First-principles data

Formula, Space group, System, Functional, Remark, Result, experiment
Au2 Co1 S4 Sn1, "I-42m, No. 121", -, HSE06, -, density of states within about 0.2 eV of the Fermi level 0.378 states/eV per atom, -
AgPbCl3, Pm, -, SevenNet-0 (machine-learned potential), -, lowest optical phonon at the zone centre (negative if imaginary) 18.88 cm⁻¹, -
La3BO3N2, Pnma, electrons, HSE06+SOC, -, highest power factor over relaxation time (300 K) 3.3 ×10¹⁰ W/(m K² s); highest power factor over relaxation time (600 K) 9.8 ×10¹⁰ W/(m K² s); highest power factor over relaxation time (900 K) 16 ×10¹⁰ W/(m K² s), -
Zr2InN, R-3m, -, r²SCAN, -, superconducting gap 0.13 meV; London penetration depth 61 nm; coherence length 550 nm; Sommerfeld coefficient with phonon enhancement 5.6 mJ/(K² mol of formula units); states of both spins at Fermi level 0.41 per eV per atom; plasma energy 3.9 eV, -
B1 Sc4 Se3, "R-3m, No. 166", -, r²SCAN, -, volume 19.2 Å³/atom, -
Cu2 Nb1 Zn3, "P4/mmm, No. 123", -, r²SCAN, "metallic, and in good metals electrons carry most of the heat", electronic thermal conductivity by Wiedemann Franz at 300 K 67 W/(m K); bulk over shear modulus 2.33; longitudinal sound speed 5.16 km/s; transverse sound speed 2.70 km/s; mean sound speed 3.02 km/s; Debye temperature 377 K; minimum lattice thermal conductivity 1.0 W/(m K), -
Ge1 La2 Pt2, "Immm, No. 71", -, r²SCAN, -, quadrupole coupling size (Ge) 41.7 MHz; highest NQR line (Ge) 6.83 MHz, -
As1 Cd1 Ga1 S1, "R3m, No. 160", -, HSE06, -, calculated band gap 1.40 eV, -
B2 RhGa, -, -, PBE0, -, formation energy -0.98 eV/atom, formation enthalpy -146 kJ/mol (by direct synthesis calorimetry)
Au1 La1, "Pnma, No. 62", -, r²SCAN, -, calculated band gap 0.00 eV, -
Co3 Cr1 Ga2 V2, "Pn-3m, No. 224", -, r²SCAN, "metallic, and in good metals electrons carry most of the heat", bulk over shear modulus 1.77; longitudinal sound speed 6.43 km/s; transverse sound speed 3.65 km/s; mean sound speed 4.06 km/s; Debye temperature 529 K; minimum lattice thermal conductivity 1.5 W/(m K), -
Al1 In1 O6 W1, "P-31c, No. 163", (0001) in-plane biaxial strain of +1%, r²SCAN, -, lattice constant a 5.032 Å; lattice constant c 9.097 Å; density 7.019 g/cm³; mean distance to the nearest neighbour 1.941 Å; shortest distance from Al to its first shell of neighbours 1.908 Å; longest distance from Al to its first shell of neighbours 1.908 Å, -
Cl1 Nd3 O8 Si2, "Pnma, No. 62", absolute temperature 600 K, r²SCAN, -, lattice thermal conductivity (a) 2.5 W/(m K); lattice thermal conductivity (b) 2.0 W/(m K); lattice thermal conductivity (c) 2.1 W/(m K), -
Cr1 Dy4 Ga12, "Im-3m, No. 229", -, r²SCAN, -, mean on site force constant (Dy) 122 N/m; mean on site force constant (Cr) 133 N/m; mean on site force constant (Ga) 82 N/m, -
Rb2SiH6, Fm-3m, -, r²SCAN, -, Poisson's ratio (Hill average) 0.266; longitudinal speed of sound in a polycrystal 3.624 km/s; transverse speed of sound in a polycrystal 2.046 km/s; elastic Debye temperature 276.1 K, -
MgPb3S4, R-3m, -, HSE06, -, calculated smallest direct gap 1.221 eV, -
4H-SiC, P63mc, Mg on Si's site next to interstitial C, HSE06, Mg_Si–C_i(+2) can rearrange into a lower defect; Mg_Si–C_i can rearrange into a lower defect, transition level above valence band (+2/+1) 0.80 eV; transition level below conduction band (+2/+1) 2.34 eV, -
anti-K2NiF4-type Ca4Bi2O, -, start: HSE06, G₀W₀@HSE06 with spin-orbit coupling, -, calculated band gap 1.52 eV, -
Nb2 Si1, "I4/mcm, No. 140", -, HSE06, -, volume 16.1 Å³/atom, -
Ag1 Au1 Si2 Y1, "I-4m2, No. 119", -, r²SCAN, -, permittivity at 633 nm (ε1) 1.8; permittivity at 633 nm (ε2) 14, -
ordered In0.4Al0.6Sb, "Cmc21, No. 36", -, r2SCAN+rVV10, -, formation energy -0.22 eV/atom, -
ordered In0.25Al0.75Sb0.625As0.375, "P3m1, No. 156", -, r²SCAN, -, onset of strong absorption (10 per μm) 2.459 eV; reflectance at 589 nm 34.03 %; refractive index at 589 nm 3.787; extinction coefficient at 589 nm 0.220; extinction coefficient at 193 nm 2.387, -
NaAg2TcF8, P2/m, -, HSE06, -, calculated band gap 0.80 eV, -
Ag8 Sc1 Zr1, "C2/m, No. 12", -, PBEsol, -, volume 17.5 Å³/atom, -